Within r2SCAN, Sn3ZnLa5 [P63/mcm] is found to have an occupation n_5s per Sn atom of 1.4, a band center ε_5s − EF of occupied Sn states of -6.84 eV, an occupation n_5p per Sn atom of 3.0 and a band center ε_5p − EF of occupied Sn states of -1.50 eV. Tl2CsAsCl6 [R-3] was studied in HSE06, where its computed smallest direct gap equals 4.41 eV, its computed SOC-corrected band gap equals 4.06 eV and its computed direct gap Eg,dir with spin-orbit coupling included equals 4.25 eV. Within r2SCAN, a dilute Mg impurity in Cr2As [P-62m] (remark: it replaces Cr) is found to have an enthalpy of solution at saturation of 0.31 eV and a solute-induced volume change of 4.4 Å³ per solute atom. CaLiBr3 [R3c] was studied in SevenNet-0 (machine-learned potential), where its average volume per atom equals 29.1 Å3/atom. Within PBEsol+DMFT, Pt5PdCo2 [I4/mmm] is found to have a maximum long-time d-shell magnetic moment in the paramagnetic phase of 1.780 μ_B, a maximum instantaneous local moment of a d shell of 1.991 μ_B and a quasiparticle mass renormalisation of 3.790. R-3m CdCN2(01-12) on Cmce Bi2TeO6(010) was studied in r2SCAN+rVV10 with HSE06 band edges, where its hole barrier from CdCN2 into Bi2TeO6 equals 1.27 eV and its electron barrier from Bi2TeO6 into CdCN2 equals 1.90 eV. Ge on C's site in 3C-SiC [F-43m] was studied in r2SCAN with HSE06 band edges (remark: further charges may be stable), where its N_unpaired (q = +1) equals 1 and its N_unpaired (q = 0) equals 0.00. Within r2SCAN, MnP-type palladium monogermanide [Pnma] is found to have a r2SCAN λ⟨ω²⟩ with spin-orbit correction where applied of 75 meV² and an ωln of 13.1 meV. GaKH3BP2O10 [C2/c] was studied in HSE06, where its computed smallest direct gap equals 7.13 eV and its computed SOC-corrected band gap equals 7.13 eV. SnSbSe3 [R3m] was studied in r2SCAN+rVV10, where its ΔEf equals -0.32 eV per atom. Within DD-RSH-CAM with spin-orbit coupling, AlSr3Sb3 [Cmce] is found to have a computed smallest vertical gap relative to the band gap Eg, both from DD-RSH-CAM of 0.00 eV. TaNb3VN5 [P3m1] was studied in PBEsol, where its B0 equals 342 GPa. GaBaF5 [P212121] was studied in r2SCAN with HSE06 band edges (remark: only lower bounds), where its p-type doping limit above the VBM equals 0.68 eV. Within Tersoff (force field), Ge3Si [Pmma] (-1.5% biaxial strain in the (010) plane) is found to have a minimum optical phonon frequency ω_min at the Γ point (imaginary modes negative) of 101.7 cm⁻¹. Li7O2Cl3 [I4/mmm] (external pressure of 3 GPa) was studied in r2SCAN, where its minimum optical phonon frequency ω_min at the Γ point (imaginary modes negative) equals 114.6 cm⁻¹, its mean high-frequency relative permittivity equals 2.962, its long-wavelength index of refraction (isotropic average) equals 1.721 and its optical birefringence (extraordinary minus ordinary) equals -0.003. Lu2Mo3O12 [C2/c] (at 600 K) was studied in r2SCAN, where its grain-interior phonon thermal conductivity parallel to a at 100 nm grain size equals 1.1 W/(m K), its intragranular κ_lat along the b axis (grain size 100 nm) equals 1.2 W/(m K) and its lattice thermal conductivity κL of an individual 100 nm crystallite along the c axis equals 1.1 W/(m K). Within optB88-vdW, MnRbAs [P4/nmm] is found to have an average DOS within approximately ±0.4 eV of the Fermi level of 0.477 states/eV per atom and a largest atomic spin magnetic moment of 3.180 μ_B. In the lab, it shows an ordered moment of 4.05 μB (powder, for Mn, 10.6 K, neutron diffraction). Ga2Mg6N [Fm-3m] was studied in HSEsol+SOC, where its average DOS within approximately ±0.2 eV of the Fermi level equals 0.379 states/eV per atom. Within MS2, orthorhombic chromium monoboride (remark: in its own antiferromagnetic order) is found to have a magnetic moment of 0.00 Bohr magnetons per atom. Within r2SCAN+rVV10, zircon-type HfSiO4 (110) deposited on hexagonal WC (10-11) (remark: an idealized interface; this method failed its lab check) is found to have a frozen-ion inverse interfacial capacitance of -0.5 m²/F and an EOT increase with ions held fixed of -0.2 Å. Within r2SCAN, IrPtFeTe5 [P3m1] is found to have a maximum local moment m_max of 3.30 μ_B, a magnetization of 0.00 T, an unsigned degree of spin polarisation at EF of 0.00 % and a magnetic energy difference ΔE = E_other − EFM (lowest-energy other order) of -221 meV per magnetic atom. La4CuTe3 [Cmmm] was studied in r2SCAN+rVV10, where its magnetic moment equals 0.12 Bohr magnetons per atom. Within r2SCAN+D3(BJ), C7H10O5 [P21] (external pressure of 6 GPa) is found to have a distance from O to its farthest first-shell neighbor of 1.471 Å and a volume change of -19.07 %. cubic perovskite barium bismuthate (external pressure of 16 GPa) was studied in LDA, where its computed band gap Eg equals 0.00 eV. Within HSE06, alpha-manganese molybdate(001) (top layer 2 O, then Mn, from the bulk band edges) is found to have a valence band maximum below the vacuum level of 7.05 eV. A random alloy of MgTe0.896Se0.104 [P63mc] was studied in r2SCAN+rVV10, where its ΔEf equals -1.07 eV per atom. Ag2Ga2Se3S [C2] was studied in r2SCAN, where its bulk modulus equals 49.8 GPa. Within r2SCAN+rVV10, IrNiSr2Ge2 [Ibam] is found to have an imaginary part of the interband dielectric function at 3 eV of 8.0 and an imaginary part of the interband dielectric function at 5 eV of 4.5. Y2Rh2Al [C2/c] was studied in r2SCAN, where its CIELAB lightness L* equals 76, its a* coordinate in CIELAB color space equals 1, its b* coordinate in CIELAB colour space equals 1 and its CIELAB chroma C* equals 1. Within r2SCAN+rVV10, monoclinic HfS3 (001) deposited on trirutile-type Bi2MgO6 (110) is found to have an ideal work of separation (W_sep) of 0.676 J/m^2, a shortest film–substrate distance of 1.56 Å and a dipole potential step across the interface of -2.24 eV. Within r2SCAN, with independent particles, CuRhLa [Pnma] is found to have a thin-film extinction coefficient (k) at λ = 365 nm of 2.86 and a Re(ñ) of the film at 365 nm of 2.33. Within revTPSS, Al19Co6 [C2/m] is found to have a magnetic moment of 0.00 Bohr magnetons per atom.